When ZrC (Fm-3m) is measured, the volume is 12.98 Å³/atom (298 K, diffraction). Calculations on rocksalt zirconium monocarbide in Fm-3m with GGA-PBEsol yield a volume of 12.7 Å³ per atom.
Calculations on AlVB in Cmcm with rev-vdW-DF2 yield a volume of 10.9 Å³ per atom.
As measured, Ti (P63/mmc) at ambient pressure has a volume of 17.66 Å³/atom (diffraction). Calculations on ω-titanium (P = 3 GPa) with MEAM (force field) yield a volume of 17.3 Å³ per atom.
With r²SCAN, we obtain for Zn4CaSrP4 in C2/m a volume of 19.8 Å³ per atom.